Calculated properties

- B₈O (space group Pm), at 600 K: r2SCAN lattice thermal conductivity along the a axis within a single 100 nm grain 21 W/m-K, single-grain lattice thermal conductivity κ_l (b axis, 100 nm grain) 19 W/m-K, c-axis lattice thermal conductivity of a single 100 nm grain 18 W/m-K
- PdLaCa₂ (space group Pnma): r2SCAN m(La) 0.10 μB
- BaPt2SnSb (space group P21/m): r2SCAN width of the hyperbolic frequency range 0.00 eV, mean imaginary dielectric constant ε₂ due to interband transitions at wavelengths of 800 to 2500 nm 26
- V₂MnO₄ (space group Fd3̄m): r2SCAN formation energy per atom -2.48 eV/atom
- FeZnSi₂O₆ (space group C2/c): r²SCAN+U modulus of elasticity in shear 53.7 GPa, E 136 GPa, ν 0.26, theoretical density 4.01 g/cm^3, K 84.2 GPa, universal elastic anisotropy index 1.1
- V₂Ca₂O₇ (space group P1̄), -1.5% uniaxial strain along [010]: PBEsol average volume per atom 12.9 A^3/atom
- IrMoHf₂ (space group Fm3̄m): r2SCAN unscreened Drude plasma energy 5.47 eV, lowest-energy plasmon 14.29 eV, solar absorptance of an opaque sample 44 %, fraction of daylight transmitted by a 10-nm-thick film 22 %, mean imaginary dielectric constant ε₂ due to interband transitions at wavelengths of 800 to 2500 nm 23
- Zn₄ScLa (space group P6/mmm): r2SCAN Im ε_inter at ħω = 0.5 eV 54, Im ε_inter at ħω = 0.75 eV 38, Im ε_inter at ħω = 1 eV 29, Im ε_inter at ħω = 1.25 eV 23, Im ε_inter at ħω = 1.5 eV 20, Im ε_inter at ħω = 2 eV 13
- GaAgMg (space group P6̄m2): r2SCAN C_abs/V of a small sphere in water (400–700 nm) 8.5 μm²/μm³, C_abs/V of a small sphere in water (700–1350 nm) 4.4 μm²/μm³
- MnTi3V2(PO4)6 (space group R3): r²SCAN+U average volume per atom 12.3 A^3/atom
- ZnYCsSe₃ (space group Cmcm): revTPSS calculated direct gap E_g^dir 2.30 eV; vs experimental value: band gap = 2.29 eV ((001) face, optical)
- C₁₂H₁₀CuN₁₂ (space group P1̄): r²SCAN+rVV10 shifted to the HSE06 gap static refractive index n(0) 1.76, ε_∞ 3.10, refractive index at 589 nm 1.79, optical anisotropy Δn in the long-wavelength limit 0.308, birefringence at 589 nm 0.331, V_d 33
- CrB-type YSi: BEEF-vdW average volume per atom 21.6 A^3/atom
- Cu3Au-type Pt₃Ti: r2SCAN slope of ω(P) for the highest-energy phonon 2.1 cm-1/GPa, Gruneisen parameter of the highest phonon mode 3.10, minimum mode Grüneisen parameter for frequencies at or above 50 cm-1 3.1, elastic bulk modulus 258 GPa
- MoBaO₄ (space group P2₁/m), electrons as charge carriers: HSE06+SOC (remark: The electrons are so heavy that they may hop rather than move in bands, which the calculation assumes) peak thermoelectric power factor per relaxation time at 300 K 16 ×10¹⁰ W/(m K² s), peak thermoelectric power factor per relaxation time at 600 K 16 ×10¹⁰ W/(m K² s), peak thermoelectric power factor per relaxation time at 900 K 15 ×10¹⁰ W/(m K² s)
- orthorhombic perovskite HfSrO₃ (space group Pnma): r2SCAN LTC in the direction of easiest heat flow at 600 K from the phonon Boltzmann equation at the r2SCAN level 2.50 W/m-K